* trigonal CaAs2O6 (P-31m, no. 162): DFT (r2SCAN) minimum optical phonon frequency ω_min at the Γ point (imaginary modes negative) 197.8 cm-1, mean coefficient of linear thermal expansion at room temperature 6.132 ×10⁻⁶ K⁻¹, thermodynamic Grüneisen parameter γth at room temperature 0.918, heat capacity at room temperature under constant pressure 154.80 J/(mol K), absolute entropy at 298.15 K 134.46 J/(mol K)
* trigonal Ba2MgH6 (P-3m1, no. 164): DFT (PBEsol) minimum optical phonon frequency ω_min at the Γ point (imaginary modes negative) 102.4 cm-1, mean coefficient of linear thermal expansion at room temperature 16.23 ×10⁻⁶ K⁻¹, linear thermal expansion coefficient perpendicular to the c axis at room temperature 19.17 ×10⁻⁶ K⁻¹, αc at room temperature 10.34 ×10⁻⁶ K⁻¹, thermodynamic Grüneisen parameter γth at room temperature 1.235, heat capacity at room temperature under constant pressure 124.83 J/(mol K)
* TaAl (P63/mmc): DFT (r2SCAN) minimum optical phonon frequency ω_min at the Γ point (imaginary modes negative) 79.67 cm-1, mean coefficient of linear thermal expansion at room temperature 6.439 ×10⁻⁶ K⁻¹, linear thermal expansion coefficient perpendicular to the c axis at room temperature 6.974 ×10⁻⁶ K⁻¹, αc at room temperature 5.369 ×10⁻⁶ K⁻¹, thermodynamic Grüneisen parameter γth at room temperature 1.431, heat capacity at room temperature under constant pressure 46.62 J/(mol K) [experimental value: TaAl (phase not stated): linear thermal expansion coefficient = 11.43 10⁻⁶/K]
* cubic RhCoAl2 (Fm-3m, no. 225): PET-OMAD-S (machine-learned potential) minimum optical phonon frequency ω_min at the Γ point (imaginary modes negative) 216.7 cm-1, mean coefficient of linear thermal expansion at room temperature 9.655 ×10⁻⁶ K⁻¹, thermodynamic Grüneisen parameter γth at room temperature 1.814, heat capacity at room temperature under constant pressure 89.16 J/(mol K), absolute entropy at 298.15 K 94.12 J/(mol K)
* trigonal GaSc2Al3N6 (P3m1, no. 156): PET-OMAD-S (machine-learned potential) minimum optical phonon frequency ω_min at the Γ point (imaginary modes negative) 107.3 cm-1, mean coefficient of linear thermal expansion at room temperature 9.601 ×10⁻⁶ K⁻¹, thermodynamic Grüneisen parameter γth at room temperature 2.012, heat capacity at room temperature under constant pressure 223.2 J/(mol K), absolute entropy at 298.15 K 183.4 J/(mol K)
* monoclinic YAlN2 (C2/m, no. 12): DFT (PBEsol) minimum optical phonon frequency ω_min at the Γ point (imaginary modes negative) 154.9 cm-1, average electronic part of the relative permittivity 6.050, mean coefficient of linear thermal expansion at room temperature 4.487 ×10⁻⁶ K⁻¹, thermodynamic Grüneisen parameter γth at room temperature 0.779, heat capacity at room temperature under constant pressure 73.16 J/(mol K), absolute entropy at 298.15 K 66.48 J/(mol K)
* antiperovskite Sc3TlC: PET-OMAD-S (machine-learned potential) minimum optical phonon frequency ω_min at the Γ point (imaginary modes negative) 117.8 cm-1, mean coefficient of linear thermal expansion at room temperature 7.884 ×10⁻⁶ K⁻¹, thermodynamic Grüneisen parameter γth at room temperature 1.179, heat capacity at room temperature under constant pressure 110.20 J/(mol K), absolute entropy at 298.15 K 141.15 J/(mol K)
* Ba2SrB2O6 (R-3m): PET-OMAD-S (machine-learned potential) minimum optical phonon frequency ω_min at the Γ point (imaginary modes negative) 76.29 cm-1, mean coefficient of linear thermal expansion at room temperature 8.971 ×10⁻⁶ K⁻¹, thermodynamic Grüneisen parameter γth at room temperature 1.003, heat capacity at room temperature under constant pressure 199.4 J/(mol K), absolute entropy at 298.15 K 252.3 J/(mol K)
* monoclinic vanadium diarsenide (VAs2) (C2/m, no. 12): DFT (r2SCAN) minimum optical phonon frequency ω_min at the Γ point (imaginary modes negative) 132.6 cm-1, mean coefficient of linear thermal expansion at room temperature 8.837 ×10⁻⁶ K⁻¹, thermodynamic Grüneisen parameter γth at room temperature 1.454, heat capacity at room temperature under constant pressure 68.88 J/(mol K), absolute entropy at 298.15 K 80.34 J/(mol K)
* monoclinic Cs2Te5 (C2/m, no. 12): DFT (r2SCAN) minimum optical phonon frequency ω_min at the Γ point (imaginary modes negative) 32.44 cm-1, heat capacity at room temperature under constant pressure 179.20 J/(mol K), absolute entropy at 298.15 K 383.53 J/(mol K)
* orthorhombic Zr4CN3 (Pmmm, no. 47): DFT (PBEsol) minimum optical phonon frequency ω_min at the Γ point (imaginary modes negative) 147.9 cm-1, mean coefficient of linear thermal expansion at room temperature 5.963 ×10⁻⁶ K⁻¹, thermodynamic Grüneisen parameter γth at room temperature 1.730, heat capacity at room temperature under constant pressure 158.00 J/(mol K), absolute entropy at 298.15 K 145.12 J/(mol K)
* cubic PtCuAl2 (Fm-3m, no. 225): DFT (r2SCAN) minimum optical phonon frequency ω_min at the Γ point (imaginary modes negative) 107.4 cm-1, mean coefficient of linear thermal expansion at room temperature 13.51 ×10⁻⁶ K⁻¹, thermodynamic Grüneisen parameter γth at room temperature 2.506, heat capacity at room temperature under constant pressure 94.92 J/(mol K), absolute entropy at 298.15 K 131.96 J/(mol K)
* CuPt-ordered GaAlAs2: DFT (PBEsol) minimum optical phonon frequency ω_min at the Γ point (imaginary modes negative) 52.54 cm-1, mean coefficient of linear thermal expansion at room temperature 5.583 ×10⁻⁶ K⁻¹, linear thermal expansion coefficient perpendicular to the c axis at room temperature 5.833 ×10⁻⁶ K⁻¹, αc at room temperature 5.083 ×10⁻⁶ K⁻¹, thermodynamic Grüneisen parameter γth at room temperature 0.671, heat capacity at room temperature under constant pressure 91.52 J/(mol K)
* tetragonal barium aluminum tantalate (Ba2AlTaO6) (P4/mmm, no. 123): PET-OMAD-S (machine-learned potential) minimum optical phonon frequency ω_min at the Γ point (imaginary modes negative) 104.6 cm-1, mean coefficient of linear thermal expansion at room temperature 10.74 ×10⁻⁶ K⁻¹, thermodynamic Grüneisen parameter γth at room temperature 1.989, heat capacity at room temperature under constant pressure 206.1 J/(mol K), absolute entropy at 298.15 K 216.5 J/(mol K)
* ZrNi2Si2 (I4/mmm), at 5 GPa: DFT (PBEsol) minimum optical phonon frequency ω_min at the Γ point (imaginary modes negative) 181.6 cm-1, mean coefficient of linear thermal expansion at room temperature 7.467 ×10⁻⁶ K⁻¹, thermodynamic Grüneisen parameter γth at room temperature 1.669, heat capacity at room temperature under constant pressure 110.10 J/(mol K), absolute entropy at 298.15 K 119.50 J/(mol K)
* orthorhombic IrAsTe (Pmn21, no. 31): PET-OMAD-S (machine-learned potential) minimum optical phonon frequency ω_min at the Γ point (imaginary modes negative) 92.40 cm-1, mean coefficient of linear thermal expansion at room temperature 6.445 ×10⁻⁶ K⁻¹, thermodynamic Grüneisen parameter γth at room temperature 1.381, heat capacity at room temperature under constant pressure 71.04 J/(mol K), absolute entropy at 298.15 K 97.74 J/(mol K)
* cubic Ba2AuP (Fm-3m, no. 225): DFT (PBEsol) minimum optical phonon frequency ω_min at the Γ point (imaginary modes negative) 64.15 cm-1, mean coefficient of linear thermal expansion at room temperature 16.38 ×10⁻⁶ K⁻¹, thermodynamic Grüneisen parameter γth at room temperature 1.536, heat capacity at room temperature under constant pressure 100.00 J/(mol K), absolute entropy at 298.15 K 197.20 J/(mol K), ne − no 0.000
* Heusler TiRu2Si: DFT (r2SCAN) minimum optical phonon frequency ω_min at the Γ point (imaginary modes negative) 265.8 cm-1, mean coefficient of linear thermal expansion at room temperature 6.335 ×10⁻⁶ K⁻¹, thermodynamic Grüneisen parameter γth at room temperature 1.838, heat capacity at room temperature under constant pressure 89.16 J/(mol K), absolute entropy at 298.15 K 92.72 J/(mol K)
* CaAg2In (Fm-3m): DFT (r2SCAN) minimum optical phonon frequency ω_min at the Γ point (imaginary modes negative) 67.52 cm-1, mean coefficient of linear thermal expansion at room temperature 29.10 ×10⁻⁶ K⁻¹, thermodynamic Grüneisen parameter γth at room temperature 2.819, heat capacity at room temperature under constant pressure 105.64 J/(mol K), absolute entropy at 298.15 K 192.28 J/(mol K)
* cubic ScB3N4 (P-43m, no. 215): PET-OMAD-S (machine-learned potential) minimum optical phonon frequency ω_min at the Γ point (imaginary modes negative) 379.9 cm-1, mean coefficient of linear thermal expansion at room temperature 5.155 ×10⁻⁶ K⁻¹, thermodynamic Grüneisen parameter γth at room temperature 1.422, heat capacity at room temperature under constant pressure 108.88 J/(mol K), absolute entropy at 298.15 K 68.864 J/(mol K)
* Ta3Mn (P4/mmm): PET-OMAD-S (machine-learned potential) minimum optical phonon frequency ω_min at the Γ point (imaginary modes negative) 120.2 cm-1, mean coefficient of linear thermal expansion at room temperature 6.950 ×10⁻⁶ K⁻¹, thermodynamic Grüneisen parameter γth at room temperature 1.681, heat capacity at room temperature under constant pressure 96.28 J/(mol K), absolute entropy at 298.15 K 142.64 J/(mol K)
* orthorhombic strontium difluoride (SrF2): DFT (PBEsol) minimum optical phonon frequency ω_min at the Γ point (imaginary modes negative) 54.40 cm-1, mean coefficient of linear thermal expansion at room temperature 21.37 ×10⁻⁶ K⁻¹, thermodynamic Grüneisen parameter γth at room temperature 1.735, heat capacity at room temperature under constant pressure 70.26 J/(mol K), absolute entropy at 298.15 K 85.83 J/(mol K) [experimental value: SrF2 (CaF2 structure, Fm-3m): linear thermal expansion coefficient = 18.04 10⁻⁶/K (298 K, X-ray camera); SrF2 (Fm-3m): heat capacity = 69.9 J/(mol K) (295 K), standard entropy = 82.13 J/(mol K) (298 K); SrF2 (fluorite, Fm-3m): Grüneisen parameter = 1.604 (300 K)]
* AuAg (R-3m): PET-OMAD-S (machine-learned potential) minimum optical phonon frequency ω_min at the Γ point (imaginary modes negative) 74.52 cm-1, mean coefficient of linear thermal expansion at room temperature 15.45 ×10⁻⁶ K⁻¹, linear thermal expansion coefficient perpendicular to the c axis at room temperature 15.34 ×10⁻⁶ K⁻¹, αc at room temperature 15.67 ×10⁻⁶ K⁻¹, thermodynamic Grüneisen parameter γth at room temperature 2.645, heat capacity at room temperature under constant pressure 50.54 J/(mol K) [experimental value: Au0.5Ag0.5 (alloy, Fm-3m): linear thermal expansion coefficient = 16.4 10⁻⁶/K (273 to 373 K, weighing in water at several temperatures)]
* CdGaAsS (R3m): PET-OMAD-S (machine-learned potential) minimum optical phonon frequency ω_min at the Γ point (imaginary modes negative) 46.65 cm-1, mean coefficient of linear thermal expansion at room temperature 6.202 ×10⁻⁶ K⁻¹, linear thermal expansion coefficient perpendicular to the c axis at room temperature 4.990 ×10⁻⁶ K⁻¹, αc at room temperature 8.627 ×10⁻⁶ K⁻¹, thermodynamic Grüneisen parameter γth at room temperature 0.692, heat capacity at room temperature under constant pressure 93.28 J/(mol K)
* cubic Ca2PtAu (Fm-3m, no. 225): PET-OMAD-S (machine-learned potential) minimum optical phonon frequency ω_min at the Γ point (imaginary modes negative) 52.82 cm-1, mean coefficient of linear thermal expansion at room temperature 18.29 ×10⁻⁶ K⁻¹, thermodynamic Grüneisen parameter γth at room temperature 1.896, heat capacity at room temperature under constant pressure 99.40 J/(mol K), absolute entropy at 298.15 K 182.32 J/(mol K)
* CaAgP (P63/mmc): DFT (r2SCAN) minimum optical phonon frequency ω_min at the Γ point (imaginary modes negative) 55.41 cm-1, mean coefficient of linear thermal expansion at room temperature 14.80 ×10⁻⁶ K⁻¹, linear thermal expansion coefficient perpendicular to the c axis at room temperature 13.77 ×10⁻⁶ K⁻¹, αc at room temperature 16.88 ×10⁻⁶ K⁻¹, thermodynamic Grüneisen parameter γth at room temperature 1.497, heat capacity at room temperature under constant pressure 71.79 J/(mol K)
* tetragonal Sc2RuCo (P4/mmm, no. 123): PET-OMAD-S (machine-learned potential) minimum optical phonon frequency ω_min at the Γ point (imaginary modes negative) 142.6 cm-1, mean coefficient of linear thermal expansion at room temperature 9.196 ×10⁻⁶ K⁻¹, linear thermal expansion coefficient perpendicular to the c axis at room temperature 8.932 ×10⁻⁶ K⁻¹, αc at room temperature 9.726 ×10⁻⁶ K⁻¹, thermodynamic Grüneisen parameter γth at room temperature 1.428, heat capacity at room temperature under constant pressure 93.96 J/(mol K)
* TaB4 (P63/mmc): PET-OMAD-S (machine-learned potential) minimum optical phonon frequency ω_min at the Γ point (imaginary modes negative) 78.50 cm-1, mean coefficient of linear thermal expansion at room temperature 5.732 ×10⁻⁶ K⁻¹, thermodynamic Grüneisen parameter γth at room temperature 1.327, heat capacity at room temperature under constant pressure 78.10 J/(mol K), absolute entropy at 298.15 K 63.25 J/(mol K)
* tetragonal Ta2Ru (I4/mmm, no. 139): DFT (PBEsol) minimum optical phonon frequency ω_min at the Γ point (imaginary modes negative) 146.8 cm-1, mean coefficient of linear thermal expansion at room temperature 6.182 ×10⁻⁶ K⁻¹, thermodynamic Grüneisen parameter γth at room temperature 1.893, heat capacity at room temperature under constant pressure 74.16 J/(mol K), absolute entropy at 298.15 K 109.11 J/(mol K)
* C2GeSi7 (Imm2): DFT (r2SCAN) minimum optical phonon frequency ω_min at the Γ point (imaginary modes negative) 109.7 cm-1, mean coefficient of linear thermal expansion at room temperature 2.811 ×10⁻⁶ K⁻¹, thermodynamic Grüneisen parameter γth at room temperature 0.522, heat capacity at room temperature under constant pressure 187.6 J/(mol K), absolute entropy at 298.15 K 175.7 J/(mol K)
* orthorhombic AgCuO2 (Pmmm, no. 47): DFT (r2SCAN) minimum optical phonon frequency ω_min at the Γ point (imaginary modes negative) 97.91 cm-1, mean coefficient of linear thermal expansion at room temperature 4.825 ×10⁻⁶ K⁻¹, thermodynamic Grüneisen parameter γth at room temperature 0.601, heat capacity at room temperature under constant pressure 84.36 J/(mol K), absolute entropy at 298.15 K 102.92 J/(mol K)
* wolframite-type scandium orthoniobate (ScNbO4): PET-OMAD-S (machine-learned potential) minimum optical phonon frequency ω_min at the Γ point (imaginary modes negative) 133.4 cm-1, mean coefficient of linear thermal expansion at room temperature 4.135 ×10⁻⁶ K⁻¹, thermodynamic Grüneisen parameter γth at room temperature 0.739, heat capacity at room temperature under constant pressure 114.12 J/(mol K), absolute entropy at 298.15 K 105.84 J/(mol K)